First-principles data

Within rMS-RPBEl, Ag3AuGeSb3 [P4/mmm] is found to have a density of states N(E) averaged over approximately E_F ± 0.4 eV of 0.484 states/eV per atom.

Ni2MgAsO6 [P1] was studied in r²SCAN+U (remark: without LO-TO splitting), where its highest phonon wavenumber at q = 0 (without LO–TO splitting) equals 718 1/cm.

When HfC (Fm-3m) is measured, the C44 is 180 GPa. Within vdW-DF2, rocksalt HfC is found to have an elastic tensor component C33 of 445 GPa, an elastic tensor component C44 of 163 GPa and an elastic tensor component C66 of 163 GPa.

Within DFT-r2SCAN, AuPdRhZr [Pmmm] is found to have a CIELAB lightness of 84, a CIELAB red-green coordinate a* of -1, a b* of -4 and a CIELAB chroma C* of 4.

Within SevenNet-l3i5 (machine-learned potential), AlNi2Hf2Sb [I-42d] is found to have a polycrystalline shear modulus in the Voigt-Reuss-Hill approximation of 45.18 GPa, a Hill Young's modulus E_H of 122.2 GPa, an elastic tensor component C11 of 214.3 GPa, an elastic tensor component C12 of 96.80 GPa, an elastic tensor component C13 of 97.24 GPa and an elastic tensor component C33 of 225.8 GPa.

The (01-12) surface of RuSr4O6 [R-3c] (O termination above 2 Sr, from the bulk band edges) was studied in DFT-r2SCAN, where its surface ionization potential (IP) equals 2.98 eV.

A vacant titanium site (Va_{Ti}) in ordered TiRhSb0.5As0.5 [Pm] (site 1b at 0.63 0.5 0.88) was studied in DD-RSH-CAM (remark: further charges may be stable), where its E(2−/3−) - E_VBM equals 0.43 eV, its E_CBM - E(2−/3−) equals 0.93 eV, its E(3−/4−) - E_VBM equals 0.48 eV and its E_CBM - E(3−/4−) equals 0.88 eV.

The (20-1) surface of 1T'-TaTe2 [C2/m] was studied in r²SCAN+rVV10, where its specific surface energy equals 0.22 J/m2.

Within rVV10, C15H10O2 [P-1] (at 3 GPa) is found to have a directional harmonic mean hole mass ⟨1/m_h*⟩⁻¹ of 1.479 m0.

PbGeSe2 [R-3m] was studied in PET-OMAD-S (machine-learned potential), where its average volume per atom equals 24.8 Å³ per atom.

Ga3Ni12Nb [P4/mmm] was studied in DFT-r2SCAN, where its ⟨q_Bader⟩(Nb) equals 1.28 e, its ⟨q_Bader⟩(Ni) equals -0.22 e and its ⟨q_Bader⟩(Ga) equals 0.45 e.

Within DFT-HSE06, MgHgBe2Te4 [R3m] (remark: doubtful) is found to have a conduction-band effective mass of 0.15 m0.